First-principles data

As measured, FeO4W (P2/c) has an ordered moment of 4.75 μB (for Fe, 30 K, neutron powder diffraction). Within rVV10, wolframite-type FeO4W is found to have a spin moment of Fe of 3.27 μB.
Experiment gives FeKO2 (Pbca) an ordered moment of 3.91 μB (for Fe). orthorhombic FeKO2 [Pbca] was studied in LDA, where its spin moment of Fe equals 2.90 μB.